crystal & space group & case & method & result & measured \\
\hline
CeRu2B2C & I4/mmm, #139 & (114)-oriented surface & DFT (r2SCAN) & specific surface energy 1.9 J/m2 & - \\
Na2SiN2 & Ibam, #72 & - & DFT (r2SCAN) & theoretical Eg (direct) 2.90 eV & - \\
Ir-Cu-Al compound IrCuAl2 & P4/mmm, #123 & - & DFT (LDA) & formation energy per atom -0.6 eV/atom & - \\
Lu-V-Ga compound LuV2Ga4 & I4/mmm, #139 & - & DFT (r2SCAN) & formation energy ΔEcp relative to the most competing phases -53 meV atom⁻¹; density of states at the Fermi level 0.43 per eV per atom & - \\
LuAgSe2 (lutetium silver selenide) & P212121, #19 & - & r2SCAN+rVV10 & volumetric mass density 7.80 g/cm3; formation energy ΔEcp relative to the most competing phases 7 meV atom⁻¹; E_coh per atom 4.64 eV/atom & density = 7.64 g/cm³ (orthorhombic, AgErSe2 type, X-ray density) \\
monoclinic arsenic selenide & - & 2D slab, 2 layers thick & PBE+D3(BJ) & cleaving energy 0.5 J/m2 & - \\
Ag5SbTe4 & Cmc21, #36 & - & hybrid DFT (HSE06) & theoretical energy gap 0.6 eV & - \\
MnClF2 & P4/mmm, #123 & - & r2SCAN+rVV10 & volumetric mass density 3.13 g/cm3; formation energy ΔEcp relative to the most competing phases 57 meV atom⁻¹; E_coh per atom 3.96 eV/atom; density of states at the Fermi level 0.14 per eV per atom & - \\
O3-sodium cobalt oxide & R-3m, #166 & - & PET-OMAD-S (machine-learned potential) & shear modulus (VRH average) 84.81 GPa; aggregate Young's modulus Y (VRH) 214.5 GPa; maximum zone-centre phonon frequency ω_max of the modelled cell 578.4 cm^-1; VRH Poisson's ratio 0.265; polycrystalline longitudinal elastic wave velocity vl 7.219 km/s; aggregate shear-wave velocity VS 4.084 km/s & - \\
SnIF & P3m1, #156 & - & DFT (r2SCAN) & V/N 26 Å³ per atom & - \\
TlSb(PO4)2 & P-3 & - & DFT (r2SCAN) & formation energy per atom -2.0 eV/atom & - \\
rock salt cesium hydride & - & - & DFT-PBEsol & bulk modulus 10 GPa & bulk modulus = 7.6 GPa (X-ray diffraction) \\
SrCO3 (strontium carbonate) & R3m, #160 & - & DFT (r2SCAN) & volumetric mass density 3.82 g/cm3 & SrCO3 (Pnma): density = 3.7 g/cm³ (288 to 298 K) \\
ordered CaTe0.5Se0.5 & P4/mmm, #123 & - & PET-OMAD-S (machine-learned potential) & aggregate shear-wave velocity VS 2.591 km/s; θD from the mean sound velocity 280.8 K & - \\
Ta-W-Mo-Rh compound TaWMoRh & F-43m, #216 & - & vdW-DF-cx & formation energy per atom 0.0 eV/atom & - \\
Rh-Cd-In compound Rh2CdIn & Fm-3m, #225 & - & DFT (r2SCAN) & ρ(300 K) for 8 nm × 8 nm wire from r2SCAN 24.5 uOhm cm & - \\